{"formula": "AmO₂Rb", "sg": "No. 194", "xc": "r2SCAN", "mean Rb Bader volume [Å³]": 24.2, "mean Am Bader volume [Å³]": 18.5, "mean O Bader volume [Å³]": 15.4}
{"formula": "C₂LiNa₅Ni₂O₁₄P₂", "sg": "No. 6", "xc": "r²SCAN+U", "main component V_zz of the EFG tensor at Li [×10²¹ V/m²]": 0.153, "lithium electric field gradient (EFG) asymmetry parameter": 0.85, "Li quadrupolar coupling constant C_Q (absolute value) [MHz]": 0.148, "highest pure quadrupole resonance frequency of lithium [MHz]": 0.082}
{"formula": "ordered Mg₀.₇₅Zn₀.₂₅Te", "sg": "No. 215", "xc": "r²SCAN+rVV10", "calculated E_g [eV]": 2.41}
{"formula": "In₂Mg₃Sn₃", "sg": "No. 71", "xc": "HSE06", "calculated E_g [eV]": 0.00}
{"formula": "TbPO4", "sg": "I41/amd", "xc": "r²SCANh", "remark": "without LO-TO splitting", "highest optical phonon frequency at Γ [cm⁻¹]": 1073, "experimental value": "highest zone-centre phonon 1048 cm⁻¹ (295 K, micro-Raman)"}
{"formula": "Bi₃Mg₄", "sg": "No. 220", "xc": "r²SCAN+rVV10", "enthalpy of formation [eV/atom]": -0.22}
{"formula": "CrIr₆Mo", "sg": "No. 187", "xc": "r2SCAN", "magnetic moment [μB/atom]": 0.17}
{"formula": "InScY₄", "sg": "No. 11", "xc": "r2SCAN", "In quadrupolar coupling constant C_Q (absolute value) [MHz]": 70.4, "highest pure quadrupole resonance frequency of indium [MHz]": 11.6}
{"formula": "Be₃C₈Mg", "sg": "No. 71", "xc": "LDA", "remark": "doubtful: it includes the strain energy of another functional's geometry", "energy relative to the composition-weighted average of MgC₂ and BeC₂ in their P42/mnm forms [meV/atom]": 56.56}
{"formula": "Br₂I₄NaRb₂Rh", "sg": "No. 12", "xc": "AM05", "calculated E_g [eV]": 1.34}
{"formula": "Li8FeO6", "sg": "P-1", "xc": "r²SCAN+U", "hole effective mass along a direction 8° from [11̄1] [m₀]": 9.7, "hole effective mass along a direction 12° from [011] [m₀]": 25}
{"formula": "CoFePd₂", "sg": "No. 123", "xc": "r2SCAN", "bulk modulus B [GPa]": 181}